How well do first-principles methods describe URhGe (Pnma)?

### Net moment
| source | value | notes |
|---|---|---|
| r2SCAN | 0 μB/atom | calculated |
| lab | 0.13 μB | saturation moment per atom |
| lab | 0.1357 μB | saturation moment per atom, single crystal, 2 K, SQUID magnetometry |

### Band gap
| source | value | notes |
|---|---|---|
| r2SCAN | 0.00 eV | calculated |
| lab | 0 eV | a metal, no gap |